{"formula": "α-Ga2O3", "sg": "R-3c", "observed": "Ga2O3 (C2/m): volume 10.44 Å³/atom (273 K, diffraction)", "xc": "r2SCAN", "atomic volume [Å3/atom]": 9.7}